Calculated properties

Im-3m Na(110) on P212121 BaSiO3(001) by r2SCAN+rVV10 => shortest distance across 2.30 Å, interface dipole 1.17 eV
CaLa2PdO6 (space group P21/c), holes by HSE06 with spin–orbit coupling => highest power factor over relaxation time (300 K) 12 ×10¹⁰ W/(m K² s), highest power factor over relaxation time (600 K) 16 ×10¹⁰ W/(m K² s), highest power factor over relaxation time (900 K) 16 ×10¹⁰ W/(m K² s)
wurtzite beryllia (space group P63mc, hexagonal), point defect Cu_i by HSE (remark: further charges may be stable) => transition level above valence band (+3/+2) 0.03 eV, transition level below conduction band (+3/+2) 9.54 eV, transition level above valence band (+2/+1) 2.91 eV, transition level below conduction band (+2/+1) 6.67 eV, transition level above valence band (+1/0) 7.03 eV, transition level below conduction band (+1/0) 2.54 eV
otavite (cadmium carbonate) (space group R-3c, rhombohedral) by PET-OMAD-S (machine-learned potential) => volume 11.4 Å³ per atom; vs lab value: volume 11.39 Å³/atom (diffraction)
monolayer α-In2Se3 (tetrahedral In down) on Td-WTe2 by r2SCAN+rVV10 => unrelaxed work of separation 0.228 J/m², spacing 3.479 Å, work function of the contact 4.732 eV, change of vacuum level on adding the sheet 1.395 eV
Y3ONS2 (space group C2/m, monoclinic), point defect V_N, in the growth limit that most favours this defect by r2SCAN with HSE06 band edges (remark: further charges may be stable) => formation energy with Fermi level at valence band top (charge +3) -4.40 eV, formation energy with Fermi level at valence band top (charge +2) -3.23 eV, formation energy with Fermi level at valence band top (charge +1) -1.21 eV
Na4BeBr6 (space group Cc, monoclinic) by r2SCAN+rVV10 => formation energy -1.57 eV per atom
Rb2PrCl5 (space group Pnma, orthorhombic) by HSE (remark: 4f levels left out) => calculated band gap 6.16 eV
RbGeB3O7 (space group Pna21, orthorhombic) by HSE => calculated band gap 6.70 eV
cubic LaP(100) grown on tetragonal SnO2(100) by r2SCAN+rVV10 with HSE06 band edges => valence offset (film less substrate) 3.47 eV, conduction offset (film less substrate) 0.696 eV
Fe3Ir (space group Fm-3m, cubic) by r²SCAN => plasma frequency 5.58 eV, rms Fermi velocity 7.27 ×10⁵ m/s, resistivity times mean free path 12.8 ×10⁻¹⁶ Ω m², spin polarisation of current 39 %
L12 TiAl3 (space group Pm-3m), +1.5% biaxial strain in the (001) plane, other dimensions held by LDA => density of states within about 0.2 eV of the Fermi level 0.613 states/eV per atom, mean Fermi velocity 5.085 10⁵ m/s
BaTiO3 (space group Amm2), +4.5% shear strain between [010] and [100] by mTASK => electron effective mass 0.89 electron masses; vs lab value: unstrained BaTiO3 (phase not stated): electron mass 10 m_e (smallest effective mass, slightly oxygen-deficient)
Y4Ga3Sn (space group Pmm2, orthorhombic) by r²SCAN => magnetisation 0.065 T, spin polarisation at Fermi level 3 %
alpha-sodium trioxovanadate(V) by r²SCAN => shear modulus 20.6 GPa, Young's modulus 52.0 GPa, Poisson ratio 0.26, density 2.92 g/cm³, hydrostatic bulk modulus 33.3 GPa, universal anisotropy index 1.5; vs lab value: density 2.91 g/cm³ (α, monoclinic, single crystal, directly measured)
Ni3Ga (space group I4/mmm, tetragonal) by SG4 => density of states within about 0.2 eV of the Fermi level 1.311 states/eV per atom, mean Fermi velocity 1.838 10⁵ m/s, Drude plasma energy (mean over directions) 4.414 eV, Drude plasma energy (in the basal plane) 3.897 eV, Drude plasma energy (along c) 5.299 eV, resistivity times mean free path, ρλ (mean over directions) 8.358 10⁻¹⁶ Ω m²
La3Pd13B2 (space group P6/mmm, hexagonal) by r²SCAN => mean Bader basin volume (La) 20.9 Å³, mean Bader basin volume (Pd) 17.9 Å³, mean Bader basin volume (B) 7.2 Å³
NaFe4N4 (space group I4/m, tetragonal) by r²SCAN => magnetic moment 0.00 μB per atom
ScNb6Cl18 (space group R-3, rhombohedral) by r2SCAN+rVV10 => field gradient Vzz (Sc) -0.28 ×10²¹ V/m², field gradient's asymmetry (Sc) 0.00, quadrupole coupling size (Sc) 1.48 MHz, highest NQR line (Sc) 0.317 MHz, field gradient Vzz (Nb) -6.50 ×10²¹ V/m², field gradient's asymmetry (Nb) 0.03
Pd3PtIn2Te6 (space group P-3m1, trigonal) by r2SCAN+rVV10 => mean Bader basin volume (Pd) 19.7 Å³, mean Bader basin volume (Pt) 21.1 Å³, mean Bader basin volume (In) 23.1 Å³, mean Bader basin volume (Te) 28.4 Å³
Ca2Pt3CuGe4 (space group P-4m2) by r²SCAN => density 9.15 g/cm³
C20H14ClNO2 (space group P-1, triclinic) by HSE => calculated least direct gap 2.99 eV, calculated band gap with spin-orbit coupling 2.99 eV
Cd4Co (space group I4/m, tetragonal), +2.25% equibiaxial strain in (001) by HSE => lowest optical phonon at the zone centre (negative if imaginary) 40.10 cm⁻¹
MgRh2Ga4 (space group P42/mnm, tetragonal), neutral point defect Mg_Rh, calculated in a cell of 28 atoms by GGA-PBEsol => density of states within about 0.4 eV of the Fermi level 0.352 states/eV per atom